We ran r²SCAN+rVV10 on C$_{4}$H$_{7}$N$_{3}$O (space group P2$_{1}$/c, monoclinic) and found that its theoretical band gap is 5.13 eV. We ran DFT-HSE06 on MgAgSb (space group I-4c2) and found that its theoretical band gap is 0.30 eV. In experiments on it, the band gap is 0.16 eV (estimate from experiment). We ran GW (G0W0@r²SCAN) on goethite (FeO(OH)) (space group Pnma, orthorhombic) and found that its theoretical band gap is 2.82 eV. We ran DFT-HSE06 on ZnBeO2 (space group I-42d) and found that its theoretical band gap is 4.60 eV. We ran DFT-HSE06 on CaAuP (space group Cmcm, orthorhombic) and found that its theoretical band gap is 0.00 eV. When Sc$_{2}$Ga$_{4}$AlInO$_{12}$ (space group C2, monoclinic) is calculated with DFT-HSE06, the theoretical band gap is 4.48 eV. We ran DFT-r2SCAN on La2Rh4Ge3Bi (space group P-4m2) and found that its theoretical band gap is 0.00 eV. We ran DFT-HSE06 on PdPBr$_{3}$ (space group C2/m, monoclinic) and found that its theoretical band gap is 2.15 eV. We ran r²SCAN+rVV10 on wurtzite InAs and found that its theoretical band gap is 0.18 eV. Experimentally, InAs (wurtzite, P63mc) has a band gap of 0.48 eV (nanostructure, 10 K, polarized photocurrent spectroscopy). We ran DFT-HSE06 on CaSnCl$_{4}$ (space group C2/m, monoclinic) and found that its theoretical band gap is 3.81 eV. When the (010) surface plane of IrCo$_{4}$Al$_{5}$ (space group Cmmm, orthorhombic) (10.1 Å thin film) is calculated with DFT (LDA), the theoretical band gap is 0.00 eV. When Pb$_{2}$Sn$_{2}$HgS$_{5}$ (space group Cm, monoclinic) ((010) in-plane biaxial strain of +0.75%) is calculated with RS-DDH+SOC, the theoretical band gap is 0.78 eV. We ran DFT-r2SCAN on Cs2KYBr6 (space group I4/mmm) and found that its theoretical band gap is 4.89 eV. We ran OFR2 on LaAuAg (space group I4mm, tetragonal) (with the lattice vectors of HfAuAg) and found that its theoretical band gap is 0.00 eV. When Ba$_{3}$AlWN$_{5}$ (space group P2$_{1}$/c, monoclinic) is calculated with DFT-r2SCAN, the theoretical band gap is 2.55 eV. We ran DFT-HSE06 on Cr$_{3}$TiTe$_{8}$ (space group R-3m, rhombohedral) and found that its theoretical band gap is 0.00 eV.